First-principles data

## La2NiMnO6 (P21/m)
r²SCAN+U results
net magnetic moment μ: 0.0 μB per atom
expt.: La2NiMnO6 (P21/c): saturation moment per atom = 0.42 μB (polycrystal, magnetization at 5 K)

## Sr₅Sb₂O₂ (No. 46)
r²SCAN+rVV10 results
volume per atom: 29 Å^3/atom

## CaMgGe₂ (No. 65)
r²SCAN results
net magnetic moment μ: 0.0 μB per atom

## CuNi₂IrO₆ (No. 146)
r²SCAN+U results
logarithmic derivative of the magnetic moment with respect to volume: 0.60
bulk modulus B: 185 GPa

## PtTeSe (No. 11)
r²SCAN+rVV10 results
volume per atom: 23 Å^3/atom

## Bi12SiO20 (I-4), (211) surface
r²SCAN results
surface energy σ: 0.5 J m⁻²

## Tl₂TiBr₆ (No. 12)
GLLB-SC results
electron effective mass: 2.10 m0

## NaCl-type tin(II) selenide
r²SCAN+SOC results
remark: The undoped crystal's own electrons and holes change the coefficient by 10 μV/K or more up to 10¹⁸ per cm³ at 300 K, up to 10¹⁹ at 600 K and up to 10²⁰ at 900 K, and the second set's often at heavier doping and lower temperature too. Those values, of which some even have their sign reversed, hang on the gap, and on giving electrons and holes the same relaxation time. r2SCAN usually makes a gap too narrow. HSE06 gives these bands a gap of 0.20 eV
undoped electrical conductivity over relaxation time at 300 K: 0.38 ×10¹⁸ per Ω m s
undoped electrical conductivity over relaxation time at 600 K: 4.8 ×10¹⁸ per Ω m s
undoped electrical conductivity over relaxation time at 900 K: 13 ×10¹⁸ per Ω m s

## Ti2ZnGa (I4/mmm), on the lattice of Ti2ZnSn
mBEEF results
DOS near E_F (about ±0.2 eV): 0.927 states/eV per atom
mean Fermi speed: 3.461 10⁵ m/s

## RhPt₆Sb (No. 123)
r²SCAN results
enthalpy of formation: -0.1 eV atom⁻¹

## Al₄C₂SeS (No. 82), N-on-S substitution
r²SCAN with HSE06 band edges results
remark: further charges may be stable
(0/−) defect level above the top of the valence band: 0.47 eV
(0/−) defect level below the bottom of the conduction band: 1.82 eV

## CaV4O8 (Cm)
r²SCAN+U results
crystallographic density D_x: 4.25 g/cm^3
energy above the convex hull of competing phases: 99 meV/atom

## amorphous Ho₀.₉Ti₀.₁O₁.₅₅/germanium stack
r²SCAN with hybrid band edges results
remark: a learned potential made the glass; this method failed its lab check; 4f levels left out
conduction band discontinuity (insulator relative to the semiconductor): 2.555 eV
valence band discontinuity (hole barrier): 2.584 eV

## YAlF₆ (No. 225)
BLYP results
min. optical phonon freq. at Γ (imag. as negative): 35.91 cm⁻¹
relative permittivity ε_r (electronic contribution, averaged over directions): 1.932
isotropically averaged refractive index n(λ → ∞): 1.390
Δn (n_e − n_o): 0.000

## Y₃Bi₂Te (No. 71)
r²SCAN+rVV10 results
occupied Te 5s band center relative to the Fermi level: -12.77 eV
number of electrons in occupied 5p states per Te atom: 4.6
occupied Te 5p band center relative to the Fermi level: -4.47 eV

## MgVRh (I4/mmm)
r²SCAN results
abs(C_Q) for V: 0.601 MHz
frequency of the uppermost V NQR line: 0.129 MHz
Rh-site V_zz: -5.56 ×10²¹ V/m²
η_Q(Rh): 0.00

## Ta₂Pt (No. 140)
optB86b-vdW results
enthalpy of formation: -0.4 eV atom⁻¹

## Co7Ga (I4/mmm)
GGA-PBEsol results
DOS near E_F (about ±0.2 eV): 1.292 states/eV per atom
spin polarisation of the electronic states near the Fermi level: -75.91 %
G_H: 91.40 GPa
Hill-averaged Young's modulus: 242.3 GPa
c11: 302.2 GPa
c12: 194.8 GPa

## YNiAl₄ (No. 51)
r²SCAN results
density of states at the Fermi level: 0.46 per eV per atom

## Mn4FePtPd4 (P4mm)
MACE-MPA-0 (machine-learned potential) results
remark: not the ground state; doubtful: it relaxed to a cell whose proportions differ from the given one's by over 8%
volume per atom: 15 Å^3/atom

## VMoCr2 (Fm-3m)
r²SCAN results
lightness (L*): 82
CIELAB a*: -3
b* value: 0.00
C*: 3

## AuBr₂ (No. 2)
r²SCAN+rVV10 results
enthalpy of formation: -0.2 eV atom⁻¹

## CsNa3P4O12·4H2O (Imm2)
r²SCAN results
Pugh ratio (K/G): 1.65
longitudinal wave velocity: 4.66 km s⁻¹
sound velocity v_T (shear mode): 2.69 km s⁻¹
average speed of sound: 2.99 km s⁻¹
T_D: 388 K
κ_min: 1.1 W m⁻¹ K⁻¹

## hexagonal cadmium selenide
AM05 results
c33: 80.3 GPa
c44: 13.7 GPa
c66: 15.5 GPa
expt.: C33 = 83.6 GPa (hexagonal, single crystal, constant electric field), C44 = 13.17 GPa (single crystal, 298 K), C66 = 14.3 GPa (hexagonal, 298 K, ultrasound)